{"compound": "In4NPAs2", "space_group": "R3m", "method": "LDA", "formation energy per atom [eV atom⁻¹]": -0.05}
{"compound": "Sn8Ni2Co", "space_group": "No. 2", "method": "BEEF-vdW", "formation energy per atom [eV atom⁻¹]": -0.01}
{"compound": "SrNiSi", "space_group": "P4/nmm", "method": "PBEsol", "formation energy per atom [eV atom⁻¹]": -0.54}
{"compound": "IrCaF6", "space_group": "No. 225", "method": "r2SCAN", "formation energy per atom [eV atom⁻¹]": -2.63}
{"compound": "ordered MgSe0.75S0.25", "space_group": "No. 160", "method": "r2SCAN", "formation energy per atom [eV atom⁻¹]": -1.50}
{"compound": "UK2Cl5", "space_group": "No. 62", "method": "r²SCAN+U", "formation energy per atom [eV atom⁻¹]": -2.31}
{"compound": "AgTlSe", "space_group": "No. 62", "method": "HSE06+D3", "formation energy per atom [eV atom⁻¹]": -0.29, "observed": "formation enthalpy -74.3 kJ/mol (298 K, EMF)"}
{"compound": "CuYBaSe3", "space_group": "No. 63", "method": "HSE06", "formation energy per atom [eV atom⁻¹]": -1.83}
{"compound": "Pt3SnZrSe10", "space_group": "No. 156", "method": "r²SCAN+rVV10", "formation energy per atom [eV atom⁻¹]": -0.67}
{"compound": "ordered Cd0.8Hg0.2Se", "space_group": "No. 82", "method": "PBEsol", "formation energy per atom [eV atom⁻¹]": -0.49}
{"compound": "wurtz-stannite GaCd2AgS4", "method": "PBE0", "formation energy per atom [eV atom⁻¹]": -0.72}
{"compound": "Al3Se2", "space_group": "R-3m", "method": "LAK", "remark": "doubtful: it includes the strain energy of another functional's geometry", "formation energy per atom [eV atom⁻¹]": -0.10}
{"compound": "Cu4Pt5Rh", "space_group": "No. 123", "method": "LDA", "remark": "doubtful: it includes the strain energy of another functional's geometry", "formation energy per atom [eV atom⁻¹]": -0.06}
{"compound": "BiInS2", "space_group": "No. 166", "method": "r2SCAN", "formation energy per atom [eV atom⁻¹]": -0.42}
{"compound": "PbGaKS4", "space_group": "No. 82", "method": "SevenNet-l3i5 (machine-learned potential)", "formation energy per atom [eV atom⁻¹]": -0.59}
{"compound": "Mo5GeB2", "space_group": "I4/mcm", "method": "r2SCAN", "formation energy per atom [eV atom⁻¹]": -0.31}